Calculated properties

According to DFT (r2SCAN), tetragonal La2Co3CuGe4 (P-4m2, #115) has a density of 7.76 g/cm³.

According to r2SCAN+rVV10, cubic K2S (Fm-3m, #225) has a computed band gap of 2.7 eV.

At the rev-vdW-DF2 level, AlB2-type HfB2 (P6/mmm) (+3% uniaxial strain along [11-20]) shows a lowest optical phonon at the zone centre (negative if imaginary) of 425.7 cm⁻¹.

According to DFT (r2SCAN), cubic In6Ga2N (Fm-3m, #225) (remark: doubtful) has a density of states within about 0.2 eV of the Fermi level of 0.286 states/eV per atom.

According to r2SCAN+rVV10, a-Al0.41Si0.26Mg0.19Sr0.14Ox (remark: a learned potential made the glass; this method failed its lab check; its conductivities tend to be low) has a Allen-Feldman thermal conductivity at 300 K of 0.959 W/(m K) and a thermal diffusivity at 300 K of 0.448 mm²/s.

At the r2SCAN+rVV10 level, tetragonal Tl2BrCl (P4/mmm, #123) shows a mean Bader basin volume (Tl) of 32.6 Å³, a mean Bader basin volume (Br) of 37.4 Å³ and a mean Bader basin volume (Cl) of 34.1 Å³.

According to r2SCAN+U, triclinic Li2Cu5Si4O14 (P-1, #2) has a net moment of 0.0 μB/atom.

According to r2SCAN+rVV10, orthorhombic Cs2MnS2 (Ibam, #72) has a volume of 32 Å³/atom. In the lab, it shows a volume of 33.54 Å³/atom (diffraction).

At the r2SCAN+rVV10 level, the Ta5Si3(101)/ScAl3(111) interface shows a work of separation of 3.09 J/m², a shortest distance across of 2.62 Å and a contact potential of -0.12 eV.

According to DFT (r2SCAN), tetragonal Ir3PtAl4 (P4/mmm, #123) has a nearest neighbours (Ir–Al) of 2.59 Å and a nearest neighbours (Pt–Al) of 2.69 Å.

At the optB88-vdW level, Ba2SiSe5 (Cm) shows an energy of formation of -1.3 eV/atom.

At the r2SCAN+rVV10 level, monoclinic C4H7LiO6 (P2_1/c, #14) shows a mean Bader charge (Li) of 0.91 e, a mean Bader charge (H) of 0.48 e, a mean Bader charge (C) of 0.84 e and a mean Bader charge (O) of -1.27 e.

At the r2SCAN+rVV10 level, orthorhombic BaSn4Te5 (Immm, #71) shows a nearest neighbours (Sn–Te) of 3.13 Å and a nearest neighbours (Ba–Te) of 3.25 Å.

At the hybrid DFT (HSE06) level, a neutral V_N center in rhombohedral Ti5Al2C2N (R-3m, #166) (40-atom cell) shows a density of states within about 0.4 eV of the Fermi level of 0.336 states/eV per atom.

At the DFT (r2SCAN) level, MgAuIn (F-43m) shows a lowest optical phonon at the zone centre (negative if imaginary) of 127.4 cm⁻¹.

At the DFT (r2SCAN) level, Sr2BiScO6 (R-3) shows a volume of 14 Å³/atom.